Calculated properties

Q: What does r2SCAN+rVV10 with HSE06 band edges give for O vacancy in CdMoTeO6 [P-421m] (site 4e at 0.18 0.68 0.43, in the growth that favours it most)?
A: The formation energy in the +2 charge state with the Fermi level at the valence band maximum is -3.59 eV and the formation energy in the +1 charge state with the Fermi level at the valence band maximum is -1.03 eV.

Q: What does r2SCAN give for the (10-11) face of C14 TiZn2 (half a plane of Zn termination above 2 Zn)?
A: The outward shift δz of outer Zn atoms with respect to mid-slab is -0.20 Å.

Task: estimate the r2SCAN result for SrLa2Ag3 intermetallic [P4/mmm, #123].
Answer: superconducting gap Δ 0.15 meV, relative width of the superconducting gap distribution 26 %, London penetration depth λ_L 58 nm, ξ 450 nm, electronic specific heat coefficient γ including electron-phonon enhancement 17 mJ/(K² mol of formula units) and density of states at the Fermi level for both spins 0.77 per eV per atom

Q: What does r2SCAN+rVV10 give for ThCdNAs [R-3m, #166] (uniaxial strain ε = -0.75% along [11-20])?
A: The volume is 20.6 Å^3/atom.

Q: What does r2SCAN give for Sc2In4O9 (scandium indium oxide) [P-3c1, #165]?
A: The ⟨q_Bader⟩(Sc) is 2.11 e, the ⟨q_Bader⟩(In) is 1.95 e and the ⟨q_Bader⟩(O) is -1.34 e.

Task: estimate the HSE06 result for Rb3Ac2ScS6 (rubidium actinium scandium sulfide) [C2/m, #12].
Answer: calculated minimum direct band gap 3.56 eV, calculated band gap with SOC 3.33 eV and calculated direct band gap with SOC 3.47 eV

Q: What does r2SCAN+rVV10 give for the zinc blende-structured BN(110)–Ir(001) interface (remark: this method failed its lab check)?
A: The separation work is 2.55 J m-2, the work of adhesion W_ad (at most 2γ_metal) is 2.55 J m-2 and the Young contact angle θ_Y is 106 °.

Task: estimate the r2SCAN+rVV10 with HSE06 band edges result for MgF2(110)/HfSe2(0001).
Answer: valence band offset ΔE_v (positive if lower in HfSe2) -5.62 eV and conduction band offset ΔE_c (positive if lower in HfSe2) 3.01 eV

Task: estimate the LDA result for AgZn2AlTe4 (silver zinc aluminum telluride) [I-42m, #121].
Answer: hole effective mass (harmonic mean over directions) 0.194 m0

Q: What does r2SCAN + spin-orbit coupling give for CB electrons in Na2Pt(OH)6 [P-3, #147]?
A: The Seebeck coefficient at 600 K and a carrier concentration of 1e+18 cm⁻³ is -748 uV/K, the Seebeck coefficient at 600 K and a carrier concentration of 1e+19 cm⁻³ is -549 uV/K, the Seebeck coefficient at 600 K and a carrier concentration of 1e+20 cm⁻³ is -352 uV/K and the Seebeck coefficient at 600 K and a carrier concentration of 1e+21 cm⁻³ is -164 uV/K.

Task: estimate the r2SCAN result for MgTiIr2 intermetallic [Fm-3m, #225] (remark: without LO-TO splitting).
Answer: highest phonon wavenumber at q = 0 (without LO–TO splitting) 352 cm-1

Task: estimate the r2SCAN result for MgTaN2 (magnesium tantalum nitride) [P4/mmm, #123].
Answer: calculated band gap with SOC 0.00 eV

Task: estimate the rVV10 result for cinnabar-type HgSe (ε_biax = -1.5% in the (11-20) plane) (remark: without LO-TO splitting).
Answer: highest phonon wavenumber at q = 0 (without LO–TO splitting) 200 cm-1
In experiments on unstrained HgSe (F-43m), the highest zone-centre phonon is 133 cm⁻¹ (90 K, Raman scattering).

Q: What does r2SCAN+rVV10 give for CuInTeS [I212121, #24] (remark: may be too low, without LO-TO splitting)?
A: The upper limit of the phonon spectrum is 293 cm-1.

Task: estimate the r2SCAN+rVV10 result for the Ta3AlC2(0001)/WS2(0001) interface (remark: this method failed a lab check: work of separation).
Answer: ideal work of separation (W_sep) 2.22 J m-2

Task: estimate the r2SCAN result for YZrAu4Zn2 intermetallic [P4/mmm, #123].
Answer: modulus of rigidity 7.6 GPa, Young's modulus 22.2 GPa, Poisson's ratio ν 0.47, mass per unit volume 12.3 g/cc, bulk modulus 120 GPa and elastic anisotropy (universal index) 8.9

Q: What does r2SCAN give for SrScCu10 intermetallic [Pmmm, #47]?
A: The strontium electric field gradient (V_zz) is 6.21 ×10²¹ V/m², the η_Q(Sr) is 0.00, the Sr quadrupolar coupling constant C_Q (absolute value) is 45.8 MHz, the frequency of the uppermost Sr NQR line is 7.64 MHz, the scandium electric field gradient (V_zz) is 3.81 ×10²¹ V/m² and the η_Q(Sc) is 0.29.

Q: What does HSE06 give for RbNbS6 (rubidium niobium sulfide) [Cc, #9]?
A: The calculated band-gap energy is 2.65 eV.

Task: estimate the r2SCAN result for Th5AgIn2 intermetallic [I4/mcm, #140].
Answer: volume 29.6 Å^3/atom

Task: estimate the r2SCAN+rVV10 result for the In2O3(100)/Y3TaO7(010) interface.
Answer: d_min (film–substrate) 2.09 Å

Q: What does r2SCAN with HSE06 band edges give for a vacant Ca site (VCa) in ordered Sr0.25Ca0.75O [Pm-3m, #221]?
A: The E_ZPL (electron capture, initial charge -1) is 3.86 eV, the Franck–Condon shift for electron capture at charge -1 is 0.79 eV, the ⟨ħω⟩ (e⁻ capture, initial q = -1) is 48 meV, the lower bound on the HR factor for electron capture at charge -1 is 16.4, the classical electron capture barrier ΔE_b (initial charge -1) is 3.01 eV and the E_em (radiative e⁻ capture, initial charge -1) is 3.08 eV.

Q: What does r2SCAN+rVV10 give for BaSrPt intermetallic [C2/m, #12]?
A: The color coordinate L* is 68, the CIELAB a* is 9, the b* is 20 and the C*_ab is 22.

Q: What does r2SCAN give for Fe4Co3Ni intermetallic [Im-3m, #229]?
A: The modulus of rigidity is 89 GPa and the Young's modulus is 231 GPa.

Q: What does r2SCAN give for K2Pa2O5F2 [I4/mmm, #139]?
A: The ⟨q_Bader⟩(K) is 0.88 e, the ⟨q_Bader⟩(Pa) is 3.03 e, the ⟨q_Bader⟩(O) is -1.24 e and the ⟨q_Bader⟩(F) is -0.82 e.